DFT results

| compound | space group | functional | result | experiment |
|---|---|---|---|---|
| FeI2 | P-3m1 | r2SCAN+U+rVV10 | local spin moment on Fe 3.63 μ_B | ordered moment = 3.7 μB (for Fe) |
| Heusler Fe2VSn | - | LAK | local spin moment on Fe 3.07 μ_B; local spin moment on V 1.85 μ_B | - |